First-principles data

- tetragonal CuFe2S4V (space group P-42m): r2SCAN volume per atom 19.7 Å³ per atom
- cubic LiNiZn2 (space group Fm-3m): r2SCAN magnetic moment per atom 0.00 μB per atom
- tetragonal TaW (space group P4/mmm), 3/3 SL: r2SCAN volume per atom 16.8 Å³ per atom
- trigonal BrCd2Cl4Li (space group P3m1): r2SCAN+D4 density 3.75 g/cc, energy above the lowest-energy combination of other phases 36 meV/atom
- trigonal Al2HfSe4 (space group P3m1): HSE06 calculated electronic band gap 1.26 eV
- PbGeO3 (space group R32): PBE hole effective mass (harmonic mean over directions) 0.802 m0
- monoclinic C3ClSY3 (space group C2/m), wavelength: 633, thickness: 10: r2SCAN+rVV10, for the best-conducting or the mean polarisation lowest plasmon energy for the most conductive or the average polarisation 3.12 eV
- tetragonal Ge2InLa2 (space group P4/mbm): PBEsol volume per atom 25.3 Å³ per atom
- vacancy-ordered double perovskite Cs2I6Te, at 0.5 gigapascals: r2SCAN lattice parameter a 11.74 angstrom, density 4.745 g/cc, mean nearest-neighbor separation 3.215 angstrom, minimum first-shell coordination distance d_min of Te 2.948 angstrom, longest Te bond length in the first coordination shell 2.948 angstrom, volume change -3.979 %; vs observed: Cs2I6Te (Fm-3m) at ambient pressure: a = 11.589 Å (10 K, time-of-flight neutron powder diffraction); Cs2I6Te (cubic, Fm-3m) at ambient pressure: density 4.7 g/cm³
- monoclinic CsO2Sb (space group P21/m): HSE06+D3 volume per atom 22.7 Å³ per atom
- monoclinic Ga3N8V3 (space group Pm), silicon incorporated on the nitrogen sublattice (Si_{N}) (site 3 of 8), substituted fraction x = 1/16: PET-OMat-S (machine-learned potential) substitution energy 1.16 eV
- sphalerite-type CdTe: PBEsol volume per atom 34.2 Å³ per atom; vs observed: volume 34.01 Å³/atom (diffraction)